Simulation summary

When ZrTa₃C₄ [Pm3̄m] is calculated with DFT-PBEsol, the longitudinal wave velocity of the polycrystalline aggregate is 7.036 km/s, the transverse sound velocity v_t of the polycrystalline aggregate is 4.250 km/s and the θ_D from the mean sound velocity is 622.7 K. When AgGaTe₂ [I4̄2d] is calculated with DFT-PBEsol, the cell volume per atom is 29.8 A^3/atom. Experiment gives it a volume of 29.51 Å³/atom (diffraction).